DFT results

C3N3OSc8 (R-3m) was studied in r²SCAN, where its N(EF) equals 0.45 per eV per atom.
Within r²SCAN+rVV10, BaBr8In2Pa (P2/m) is found to have a size of the spin moment per protactinium atom with spin-orbit interaction included of 0.89 μB and a net spin magnetic moment including spin–orbit interaction of 0.93 μB per formula unit.
InNb2O6 (C2/m) was studied in r²SCAN, where its minimum distance from Nb to its nearest neighbors equals 1.852 angstrom and its longest Nb–X distance (X = first-shell neighbor) equals 2.256 angstrom.
Within r²SCAN, GdO4V (I4_1/a) (300 K) is found to have an ω at 50% κph accumulation of 65 cm⁻¹ and an ω at 90% κph accumulation of 238 cm⁻¹.
Within r²SCAN with HSE06 band edges, gallium on the silver site (GaAg) in Ag2AlGaS4 (I-4) (Wyck. 2a, frac. coords. 0 0 0) (remark: further charges may be stable) is found to have a free-to-bound emission linewidth at room temperature (hole capture in charge state +1) of 0.47 eV.
Within PET-MAD-S 1.6 (machine-learned potential), AsNbP (P2/c) (2/2 superlattice) is found to have a bulk elastic modulus of 116 GPa.
AlGa3N2P2 (P3m1) was studied in PET-OMat-S (machine-learned potential) (remark: without LO-TO splitting), where its maximum zone-center phonon frequency (no LO-TO splitting) equals 574 cm⁻¹.
Ga4Al2Sn (P-1) was studied in r²SCAN, where its closest Ga–Ga contact distance equals 2.59 angstrom, its closest Al–Al contact distance equals 2.68 angstrom and its minimum Ga–Sn interatomic distance equals 2.96 angstrom.
Cs2SO4 (Pnma) was studied in vdW-DF2, where its length of lattice vector a equals 8.367 angstrom, its length of lattice vector b equals 6.388 angstrom and its c equals 11.183 angstrom. In experiments on Cs2SO4 (Pnma), a = 8.218, b = 6.244, c = 10.916 Å (diffraction, on the paper's own axes).
S migration by the interstitial mechanism in In2S3 (R-3c) (path: the easiest) was studied in r²SCAN on a learned potential's paths, where its barrier height for migration equals 0.39 eV.
Ge2PbSnTe4 (R3m) (temperature: 300) was studied in Boltzmann equation in PET-MAD, on a structure that the potential relaxed and DFT didn't, where its average phonon thermal conductivity at room temperature from Boltzmann transport with an ML potential equals 1.12 W m⁻¹ K⁻¹, its lattice contribution to the thermal conductivity at room temperature, maximum over all directions (Boltzmann transport, machine-learnt potential) equals 1.29 W m⁻¹ K⁻¹, its lattice thermal conductivity along the least conductive direction at room temperature (BTE, machine-learned potential) equals 0.79 W m⁻¹ K⁻¹, its max/min LTC anisotropy at room temperature (MLIP-BTE) equals 1.63, its average lattice thermal conductivity without isotope scattering at room temperature from the Boltzmann transport equation with a machine-learned interatomic potential equals 1.13 W m⁻¹ K⁻¹ and its mean frequency-normalised phonon linewidth at room temperature from MLIP-based Boltzmann transport equals 3.55 %.
Within HISS, BrCoF (P2_1/m) (keeping the CoFCl lattice) is found to have a theoretical band-gap energy of 4.1 eV.